First-principles data

[DFT (r2SCAN)] HgF2 (110) surface (space group Fm-3m), 3.9 Å thick film: theoretical E_gap = 2.01 eV
[r2SCAN+rVV10] Ru3S (space group P4/nmm): total magnetic moment per atom = 0.00 Bohr magnetons per atom
[r2SCAN+SOC] CuFeSb (space group P4/nmm): magnetization due to electron spin = 0.63 T [observed: saturation moment per atom 0.5667 μB (polycrystal, 2 K, SQUID magnetometry)]
[DFT (r2SCAN)] Ag5Y2 (space group Ibam): elongation of the Wulff shape = 1.06, Wulff shape flatness = 1.006, percentage of total facet area from the dominant form in the equilibrium morphology = 24 %, surface energy weighted by Wulff facet area fractions = 1.03 J/m^2, energy of formation for a particle 5 nanometres in size = -0.066 eV/atom, ECS sphericity = 0.96
[DFT (r2SCAN)] Al6Ge5 (space group R-3c) (remark: without LO-TO splitting): maximum zone-center phonon frequency (no LO-TO splitting) = 345 cm-1
[AM05] IrGe (space group Pnma): ΔEf = -0.32 eV/atom [observed: formation enthalpy -66.21 kJ/mol (direct synthesis calorimetry)]
[DFT (r2SCAN)] CuMg14ZnO16 (space group P4/mmm): B/G = 1.39, longitudinal sound velocity = 9.06 km/s, shear wave velocity = 5.49 km/s, mean sound speed = 6.07 km/s, TD = 858 K, κph,min = 2.5 W m⁻¹ K⁻¹
[hybrid DFT (HSE06)] PbCo2Nb (space group Fm-3m): mean density of states in a window of roughly ±0.2 eV centred on EF = 0.199 states/eV per atom, spin polarization near EF = 97.15 %, highest spin moment of any atom = 1.617 μ_B
[PET-OMat-S (machine-learned potential)] Ni7Fe5 (space group C2/m): softest optical mode frequency at q = 0 (negative if unstable) = 142.4 cm-1
[DFT (r2SCAN)] InAu2Ho2 (space group P4/mbm): partial DOS of Ho 5d states at EF per eV and Ho atom = 0.82, partial DOS of Au 5d states at EF per eV and Au atom = 0.068, partial DOS of In 5s states at EF per eV and In atom = 0.038, partial DOS of In 5p states at EF per eV and In atom = 0.45
[hybrid DFT (HSE06)] Ca2CN2F2 (space group P-3m1): theoretical E_gap = 5.40 eV
[PBEsol+SOC] SnV6Sb (space group Pm-3): intraband plasma frequency Ωp = 2.8 eV, vF,rms = 0.23 ×10⁶ m/s, spin-summed Fermi-level DOS = 0.82 per eV per atom, λ = 0.62, electron-phonon coupling parameter for transport = 0.60, energy below which phonons contribute 50% of the transport coupling constant λtr = 26 meV
[HSE06+SOC] brannerite-type MgV2O6 (space group C2/m), electrons: Seebeck coefficient α for a doping density of 1e+18/cm³ at 600 K = -837 μV/K, Seebeck coefficient α for a doping density of 1e+19/cm³ at 600 K = -639 μV/K, Seebeck coefficient α for a doping density of 1e+20/cm³ at 600 K = -441 μV/K, Seebeck coefficient α for a doping density of 1e+21/cm³ at 600 K = -246 μV/K
[DFT (r2SCAN)] MoNb7 (space group P4/mmm) (remark: metallic, and in good metals electrons carry most of the heat): B/G = 6.06, longitudinal sound velocity = 5.08 km/s, shear wave velocity = 1.87 km/s, mean sound speed = 2.12 km/s, TD = 243 K, κph,min = 0.72 W m⁻¹ K⁻¹
[DFT (r2SCAN)] BaAg2In2 (space group I4/mmm): volume-normalized absorption cross section of a small nanosphere in water (400–700 nm) = 25 μm²/μm³, volume-normalized absorption cross section of a small nanosphere in water (700–1350 nm) = 4.4 μm²/μm³
[DFT (r2SCAN)] Be3ZnRbF9 (space group P-6c2), evaluated at temperature T = 300 K: κL along a in a single 100 nm grain = 0.90 W m⁻¹ K⁻¹, κL ∥ b (within one 100 nm grain) = 0.90 W m⁻¹ K⁻¹
[r2SCAN+rVV10] PtLa6P2Se3 (space group C2/m): ΔEf = -1.97 eV/atom
[hybrid DFT (HSE06)] Ir2FeMo (space group P4/mmm), uniaxial strain ε = -1.2% along [001]: mean density of states in a window of roughly ±0.2 eV centred on EF = 0.424 states/eV per atom, average band velocity magnitude at EF = 5.004 10⁵ m/s, energy relative to the unstrained structure = 2.972 meV atom⁻¹, longitudinal stress in uniaxial tension (+) or compression (−) = -5.771 GPa
[DFT (r2SCAN)] Mo2Ta5 (space group P-1): dNN(Ta–Mo) = 2.72 Å
[DFT (r2SCAN)] ScPS (space group P4/nmm): real part of the relative permittivity at 633 nm = 14, dielectric loss factor ε″ at 633 nm wavelength = 15
[DFT (r2SCAN)] La2Rh4AgSn3 (space group P-4m2): principal component of the electric field gradient at the lanthanum site = 4.71 ×10²¹ V/m², ηQ(La) = 0.73, magnitude of e²qQ/h at the La site = 23.4 MHz, highest zero-field quadrupole resonance frequency of the La nuclei = 4.74 MHz, principal component of the electric field gradient at the silver site = 1.50 ×10²¹ V/m², ηQ(Ag) = 0.00
[r2SCAN+rVV10] Y5HfSb6 (space group C2/m): volume-normalized absorption cross section of a small nanosphere in water (400–700 nm) = 13 μm²/μm³, volume-normalized absorption cross section of a small nanosphere in water (700–1350 nm) = 5.1 μm²/μm³
[DFT (r2SCAN)] wurtzite BeO (space group P63mc), vacancy of O next to interstitial H: E(-1/-3) - E_VBM = 7.66 eV
[r2SCAN+SOC] Al6Ca4O12Te (space group I-43m), conduction-band electrons: Seebeck coefficient α for a doping density of 1e+18/cm³ at 900 K = -518 μV/K, Seebeck coefficient α for a doping density of 1e+19/cm³ at 900 K = -322 μV/K, Seebeck coefficient α for a doping density of 1e+20/cm³ at 900 K = -144 μV/K